Simulation summary

[HSE06] ZnCd2Hg2Te5 (I-4m2, #119): average volume per atom = 34.1 Å³ per atom
[r2SCAN] HfZnSiO4F2 (Pna2_1, #33): average volume per atom = 11.8 Å³ per atom
[HSE06] Ga4As2BiP (I-4, #82): average volume per atom = 24.2 Å³ per atom
[HSE06+D3(BJ)] Hf3S2SeTe3 (R3, #146), -2% biaxial strain in the (0001) plane: average volume per atom = 24.4 Å³ per atom
[r2SCAN] AlV3C2N2 (P-6m2) (remark: doubtful): average volume per atom = 9.1 Å³ per atom
[r2SCAN] SnCeO4 (P4/mmm, #123), -1.5% biaxial strain in the (001) plane: average volume per atom = 12.0 Å³ per atom
[r²SCAN+rVV10] Ga2AgAs (P1, #1): average volume per atom = 20.0 Å³ per atom
[HSE06] NiTa (P4/nmm, #129): average volume per atom = 14.2 Å³ per atom
[r2SCAN] Au5Ag5Pd2 (C2/m, #12): average volume per atom = 16.9 Å³ per atom
[PET-OMat-S+D3(BJ) (machine-learned potential)] Bi4Se4I3Cl (Cm): average volume per atom = 32.9 Å³ per atom
[HSE06] Sn2MgSb2 (R-3m, #166): average volume per atom = 28.3 Å³ per atom
[LDA] ZnAg2GeTe4 (I-4, #82): average volume per atom = 29.1 Å³ per atom
[LDA] MgAg2TiSe4 (I-4): average volume per atom = 24.7 Å³ per atom
[r2SCAN] In5Pd4Ir (P4/mmm, #123): average volume per atom = 17.3 Å³ per atom
[r2SCAN] Ni4Ti3Ge4 (Immm, #71), at 3 GPa: average volume per atom = 13.5 Å³ per atom
[r²SCAN+rVV10] ZrInNaTeSe6 (C2, #5): average volume per atom = 27.5 Å³ per atom
[r2SCAN] SnGa2CdP4 (P-42m, #111): average volume per atom = 22.7 Å³ per atom
[PET-OMat-S (machine-learned potential)] Pb2PtCaO6 (Cmmm, #65): average volume per atom = 14.8 Å³ per atom
[r2SCAN] MgCa3O (Pm-3m, #221): average volume per atom = 24.4 Å³ per atom
[HSE06] Bi4SrBa3Cs4 (I-42m, #121): average volume per atom = 54.7 Å³ per atom
[r²SCAN0] calcite CaCO3 (R-3c): average volume per atom = 12.1 Å³ per atom [measured: volume = 12.25 Å³/atom (295 K, diffraction)]
[N12] ZnV4GaC2 (P-6m2): average volume per atom = 11.6 Å³ per atom
[TM] Mg4Hg2STe5 (P3m1): average volume per atom = 25.1 Å³ per atom
[r2SCAN] W2CdCaO8 (I-4, #82): average volume per atom = 12.7 Å³ per atom